Calculated properties

## Nd$_2$TiO$_2$Se$_3$ in C222$_1$
r2SCAN results
remark: without LO-TO splitting
highest phonon wavenumber at q = 0 (without LO–TO splitting): 597 cm-1

## BiScO$_4$ in Cmmm
r2SCAN results
heat of formation: -2.14 eV/atom

## BaCoSiO$_4$ (barium cobalt orthosilicate) in Pm
r2SCAN+U results
mass density: 4.52 g/cm³

## Li5Pd8Pb3 in Pm-3m, (110) surface
r2SCAN+rVV10 results
surface energy per unit area: 1.05 J m-2

## Mn2Ge3O8 in C2/m, start: HSE06
G0W0 from HSE06 results
HSE06+G0W0 band gap: 4.55 eV
minimum direct quasiparticle gap within a single spin channel (G_0W_0, HSE06 starting point): 4.56 eV
exchange splitting of the conduction band minimum from G0W0 on top of HSE06: 0.00 eV
valence band edge spin splitting (HSE06+G0W0): 0.00 eV

## AlSbO$_4$ (aluminum antimonate) in P2/c, temperature: 300, carriers: electrons, doping: 19
r2SCAN's bands with HSE06's correction to the gap (with spin-orbit coupling) results
calculated energy gap including spin-orbit interaction: 4.32 eV

## BaReO$_3$Cl$_3$ in R3
r2SCAN+rVV10 results
mass density: 4.40 g/cm³
energy relative to the most stable decomposition products: 65 meV atom⁻¹
cohesive energy per atom: 4.84 eV/atom

## 4H polytype of SiC containing 10^17.4 Be dopant atoms/cm³ after growth at 1525 °C in a 10^0 bar hydrogen ambient with anion share 1
r2SCAN results
remark: hydrogen from H2 or its compound with the anion, whichever gives it the lower chemical potential
log10 of the compensating charge density in e/cm³: 14.38
μ − μ$_{sat}$: 0.0460 eV

## Bi$_2$InSbTe$_6$, atomically thin sheet
optB88-vdW results
remark: doubtful
E$_{vac}$ − E$_{CBM}$: 4.68 eV

## Cs$_2$PdBr$_5$ in Cmcm
r2SCAN+rVV10 results
mass density: 4.41 g/cm³
energy relative to the most stable decomposition products: 35 meV atom⁻¹
cohesive energy per atom: 2.92 eV/atom
density of states at the Fermi level: 0.32 per eV per atom

## Hf$_2$VS$_3$Te$_3$ in Cm, atomically thin sheet, 1 layer
rev-vdW-DF2 results
remark: doubtful
cleavage energy E$_{cl}$: 0.36 J m-2

## PbSe (lead(II) selenide) in R3c
r2SCAN+rVV10 results
volume per atom: 31.5 Å³ per atom
experiment: PbSe (Fm-3m): volume = 28.45 Å³/atom (120 K, diffraction)